Laboratory data

As measured, LiMn1.5Ni0.5O4 (alloy, cation-ordered spinel, P4332, 56 atoms per cell, powder, nominal composition, 1.7% NiO impurity) is found to have a cell volume V of 544.7 Å³.

CaZn2P2 (CaAl2Si2 type, P-3m1, Z = 1, X-ray diffraction) was studied experimentally, and its cell volume V equals 96.53 Å³.

ZrRh (Pm-3m, 2 atoms per cell, diffraction) was studied experimentally, and its cell volume V equals 34.49 Å³.

As measured, RbBr (Fm-3m, 8 atoms per cell, 298 K) is found to have a cell volume V of 322 Å³.